First-principles data

* RuTe2 (ruthenium ditelluride) [P21/m, No. 11]: r²SCAN+rVV10 formation enthalpy -0.3 eV atom⁻¹; vs measured: RuTe2 (Pa-3): formation enthalpy -121.1 kJ/mol, or -0.4184 eV/atom (powder, 298.15 K, Knudsen effusion mass spectrometry at 860-1030 K)
* YTaO4 [P-4m2]: MACE-MPA-0 (machine-learned potential) lowest Γ-point phonon frequency excluding acoustic modes (imaginary reported as negative) -146.6 cm⁻¹
* TlTaO3 [R3m, No. 160]: r²SCAN+rVV10 density ρ 9.63 g/cm³, energy above the convex hull of competing phases -67 meV per atom, cohesive energy per atom 6.36 eV atom⁻¹
* MoBeB [P63/mmc, No. 194]: r2SCAN shear modulus of elasticity 216.4 GPa, E 509 GPa
* MgS (magnesium sulfide) [Pm-3m, No. 221]: r2SCAN largest atomic magnetic moment 0.15 Bohr magnetons, saturation magnetic polarisation J_s 0.06 T, absolute DOS spin polarization at E_F 49 %, min(E_non-FM) − E_FM 5 meV per magnetic atom
* TaWVRu [F-43m, No. 216]: r2SCAN lowest Γ-point phonon frequency excluding acoustic modes (imaginary reported as negative) 165.5 cm⁻¹, λ 0.146, electron mean free path at 300 K 19.37 nm
* barylite-1O (BaBe2Si2O7): HSE06 calculated E_g (direct) 7.98 eV
* gamma-tricalcium phosphate: HSE06 calculated E_g (direct) 7.48 eV